Calculated properties

When Sn12TeS23 (R3, rhombohedral) is calculated with HSE06+D3, the calculated electronic band gap Eg with SOC included is 1.85 eV, the density is 4.74 g/cc and the energy above the convex hull of competing phases is 11 meV/atom.

When Ca2LiAsO (P4/mmm, tetragonal) is calculated with GGA-PBEsol, the lowest ω_opt(Γ) (< 0 if imaginary) is 108.0 1/cm.

We ran r²SCAN+U on Ca2Co2B2P4O16(OH)2·4H2O (P-1, triclinic) and found that its valence-band separation Ev1 − Ev2 within the VBM spin channel is 0.02 eV and its energy separation between the spin-up and spin-down valence-band maxima is 0.28 eV.

When Y3As2Se (P-3m1, trigonal) is calculated with r2SCAN meta-GGA, the density of states at the Fermi level is 0.24 per eV per atom.

We ran r²SCAN+rVV10 on cubic LaZn (110) grown on β-Lu2Si2O7 (110) (remark: this method failed a lab check: work of separation) and found that its separation work is 1.08 J m-2.

When sodium silicide (NaSi) (C2/c, monoclinic) is calculated with r²SCAN shifted to the HSE06 gap, the static refractive index n(0) is 3.02, the electronic contribution to the dielectric constant is 9.11, the n(589 nm) is 3.92, the Δn (long-wavelength limit) is 0.087, the optical birefringence at 589 nm is 0.335 and the direct absorption onset at α = 1 μm⁻¹ is 1.83 eV.

We ran MACE-MPA-0 (machine-learned potential) on barium manganese gallium germanide (BaMnGa2Ge) (P4/mmm, tetragonal) (+1.2% biaxial strain parallel to (100)) and found that its lowest ω_opt(Γ) (< 0 if imaginary) is 53.79 1/cm.

We ran r2SCAN meta-GGA on the (110) face of ZrPd6Sn intermetallic (Fm-3m, cubic) and found that its surface energy σ is 1.7 J m-2.

When Ti6Cu2RuZn3 intermetallic (Cmmm, orthorhombic) is calculated with r2SCAN meta-GGA, the calculated energy band gap is 0.0 eV.

When p-type transport in ordered Hf0.5Zr0.5O2 (P4/nbm, tetragonal) is calculated with r²SCAN+SOC, the thermoelectric power (TEP) at 300 K with doping of 1e+18 per cubic centimetre is 816 μV/K, the thermoelectric power (TEP) at 300 K with doping of 1e+19 per cubic centimetre is 618 μV/K, the thermoelectric power (TEP) at 300 K with doping of 1e+20 per cubic centimetre is 421 μV/K and the thermoelectric power (TEP) at 300 K with doping of 1e+21 per cubic centimetre is 230 μV/K.

We ran PET-OMAD-S (machine-learned potential) on indium cadmium sulfide (In4CdS3) (P2/c, monoclinic) and found that its lowest ω_opt(Γ) (< 0 if imaginary) is 33.92 1/cm.

When neutral Ba on the La site (Ba_La) in LaBaNO (R3m, rhombohedral) (28-site supercell, all Δμ = 0 relative to the elemental phases) is calculated with DFT-LDA (remark: doubtful: it includes the strain energy of another functional's geometry), the formation energy E_f is 2.6 eV.

We ran r2SCAN meta-GGA on Zr2AsTe (P63/mmc, hexagonal) and found that its free-carrier plasma frequency is 3.81 eV, its root-mean-square Fermi velocity is 5.52 ×10⁵ m/s, its bulk resistivity × electron mean free path is 19.0 ×10⁻¹⁶ Ω m², its lowest Drude plasma frequency is 2.62 eV, its largest intraband plasma frequency is 4.29 eV and its figure of merit ρλ along the optimal transport axis is 15.3 ×10⁻¹⁶ Ω m².

We ran r²SCAN+rVV10 with HSE06 band edges on a vacancy on the Te sublattice (V_Te) in copper zirconium telluride (Cu2ZrTe3) (C2/m, monoclinic) (4i site at (0.42, 0, 0.64), under the growth conditions most favorable for the defect) (remark: further charges may be stable) and found that its defect formation energy with EF halfway between the VBM and CBM is 2.88 eV.

We ran r2SCAN meta-GGA on HfIr2Zn intermetallic (Fm-3m, cubic) and found that its real relative permittivity (n² − k²) at 633 nm is -7.8 and its imaginary part of the dielectric function at 633 nm is 27.

When potassium copper arsenide (K5CuAs2) (R-3m, rhombohedral) is calculated with r²SCAN+rVV10, the E_hull is 0.0 meV/atom, the cohesive energy (E_coh) is 2.32 eV atom⁻¹ and the density is 2.82 g/cc.

We ran r2SCAN meta-GGA on A15 IrV3 and found that its root-mean-square displacement of V along one axis at 0 K is 0.038 angstrom and its root-mean-square displacement of Ir along one axis at 0 K is 0.026 angstrom.

We ran r2SCAN meta-GGA on BeCN2 (I-42d, tetragonal) and found that its most intense Raman peak is 1384 1/cm, its percentage contribution of the strongest mode to the total integrated Raman intensity is 52, its Raman scattering efficiency S of the strongest mode is 270 ×10⁻⁹ per cm per sr, its total Raman scattering efficiency S is 520 ×10⁻⁹ per cm per sr and its average electronic permittivity εel is 3.51.

We ran r2SCAN meta-GGA on Se substituting for Ge or Si at the Ge/Si(110) heterointerface (areal density 1.59 × 10¹⁴ cm⁻²) and found that its energy difference ΔE for Si-site substitution in bulk-like Si, measured from the main interface site is 0.08 eV, its ΔE vs. main interface site (Si site, atomic layer 5 of Si) is 0.09 eV, its ΔE (substituting for Si in Si atomic layer 3, relative to the main interface site) is 0.09 eV, its energy at the substitutional site in the second Si atomic layer relative to the main interface site is 0.12 eV, its energy on the substitutional site in the first atomic layer of Si relative to the main interface site is 0.14 eV and its energy on the substitutional site in the first atomic layer of Ge relative to the main interface site is 0.03 eV.

When FeN (F-43m) is calculated with r2SCAN meta-GGA, the compression modulus is 168 GPa. When FeN (P63/mmc) is measured, the bulk modulus is 198 GPa (synchrotron powder XRD in a diamond anvil cell).

When CaAu2Al4 intermetallic (Pnma, orthorhombic) is calculated with r2SCAN meta-GGA, the density of states at the Fermi level is 0.27 per eV per atom.

When MgFe2O4 (Imma) is calculated with revTPSS, the compression modulus is 169 GPa. In the lab, MgFe2O4 (spinel, Fd-3m) shows a bulk modulus of 170.5 GPa (300 K, powder XRD equation of state).

We ran r²SCAN+U on Rh5AlFeCu5O13 (P3m1, trigonal) and found that its calculated energy band gap is 1.0 eV.

We ran HSE06 hybrid DFT on the (001) surface of TiTaO4 (P2/c) (10.0 Å film) and found that its magnetic moment is 0.2 μB per atom.